Calculated properties

tetragonal Rh2CuO4 / r²SCAN / ideal tensile strength along the c axis 1.60 GPa
K2PtI6O18 [R-3] / r²SCAN / electron density-of-states effective mass 21 mₑ / effective density of states for electrons at T = 300 K 2.5e+21 cm^-3 / energy offset of the second conduction band from the first 0.00 eV / effective mass of a hole (m*h) 6.5 mₑ / m*_DOS,h 12 mₑ / 300 K effective density of valence-band states NV 1e+21 cm^-3
Ga2InRuMg2 [C2/m] / HISS / calculated Eg 0.00 eV
ferroelectric lithium tantalate, under biaxial strain of +1.5% in the (0001) plane / r²SCAN / lattice constant a 5.214 Å / unit-cell parameter c 13.69 Å / calculated density 7.291 g cm⁻³ / ⟨dNN⟩ 1.953 Å / d_min(O–first shell) 1.923 Å / largest O–ligand distance in the first coordination shell 2.297 Å [experimental value: unstrained LiTaO3 (R3c): a = 5.148, c = 13.767 Å (single crystal, single-crystal XRD), density 7.43 g/cm³]